Simulation summary

Task: estimate the GGA-PBEsol result for PbFCl-type GdOCl.
Answer: formation enthalpy -2.5 eV atom⁻¹
Experiment gives it a formation enthalpy of -981.5 kJ/mol (solution calorimetry in 1.000 N HCl).